CHGNet 0.3.0 (machine-learned potential) predicts that aluminum telluride (#44) has a bulk elastic modulus of 21 GPa.
EAM (force field) predicts that Ni₅Cu₇ (#65) has a bulk elastic modulus of 132 GPa.
GGA-PBEsol predicts that wurtzite AlSb (P63mc) has a bulk elastic modulus of 54 GPa. When AlSb (F-43m) is measured, the bulk modulus is 56 GPa.
r²SCAN gives Li5Hg6Ga (Cmmm) a bulk elastic modulus of 39 GPa.
EAM (force field) predicts that Ni₂CuAl (#123) (remark: doubtful: it relaxed to a cell whose proportions differ from the given one's by over 8%) has a bulk elastic modulus of 65 GPa.
GGA-PBEsol predicts that Hf4PtRh (P4/mmm) has a bulk elastic modulus of 163 GPa.
GGA-PBEsol predicts that CaZnGe (P4/nmm) has a bulk elastic modulus of 58 GPa.
r²SCAN gives Sc₂AgAl₃ (#69) a bulk elastic modulus of 90 GPa.
r²SCAN gives Sc₃MgPd₂ (#123) a bulk elastic modulus of 80 GPa.
r2SCAN+rVV10 predicts that Ba₂LaInSe₅ (#36) has a bulk elastic modulus of 38 GPa.
r²SCAN predicts that Sc4As2PS (P2/m) has a bulk elastic modulus of 98 GPa.
r²SCAN gives SrRu₂O₈ (#148) a bulk elastic modulus of 24 GPa.
r²SCAN predicts that hexagonal Laves phase HfFe₂ has a bulk elastic modulus of 150 GPa.
r²SCAN predicts that Co₆Si₂B (#189) has a bulk elastic modulus of 230 GPa.
SevenNet-0 (machine-learned potential) predicts that V₄MoWMnFe (#25) (superlattice with 1/1 periodicity) has a bulk elastic modulus of 208 GPa.
GGA-PBE predicts that zinc-blende boron phosphide has a bulk elastic modulus of 162 GPa. As measured, it has a bulk modulus of 173 GPa (zinc blende, elastic measurements).
GGA-PBEsol predicts that K₂GaScO₄ (#10) has a bulk elastic modulus of 111 GPa.
r²SCAN gives MgPt3Ga3 (R-3) a bulk elastic modulus of 144 GPa.
SevenNet-0 (machine-learned potential) predicts that CdAl4Sb4S (R3m) has a bulk elastic modulus of 48 GPa.
r2SCAN+rVV10 gives Ca₆TeSe₅ (#12) a bulk elastic modulus of 51 GPa.
r²SCAN predicts that CoPtPd₂ (#119) has a bulk elastic modulus of 195 GPa.
MS2 predicts that terbium tetraboride (#127) has a bulk elastic modulus of 191 GPa. In the lab, it shows a bulk modulus of 176.1 GPa (powder, 295 K, diamond-cell XRD to 10 GPa).
PET-OMat-S (machine-learned potential) gives Ta₂FeCoCu₄ (#65) a bulk elastic modulus of 188 GPa.
r²SCAN predicts that Be₂AlF₇ (#148) has a bulk elastic modulus of 29 GPa.
r²SCAN gives ZnBe2Se3 (Cc) a bulk elastic modulus of 74 GPa.
GGA-PBEsol gives ZnGaSnSb₃ (#44) a bulk elastic modulus of 48 GPa.
GGA-PBEsol predicts that IrRhPt10 (C2/m) has a bulk elastic modulus of 296 GPa.
PET-OMAD-S (machine-learned potential) predicts that magnesium metaphosphate (#162) has a bulk elastic modulus of 175 GPa.
PET-OMat-S (machine-learned potential) gives CeRuCr (#74) (remark: not the ground state) a bulk elastic modulus of 125 GPa.
r²SCAN gives HfTiMnIn (#99) a bulk elastic modulus of 94 GPa.
r2SCAN+rVV10 gives Hg₂CdTe₃ (#9) a bulk elastic modulus of 43 GPa.
r2SCAN, under hydrostatic pressure gives chalcopyrite ZnGeP2 (I-42d) a bulk elastic modulus of 84 GPa. Experimentally, it has a bulk modulus of 79 GPa (energy-dispersive x-ray diffraction in a diamond anvil cell).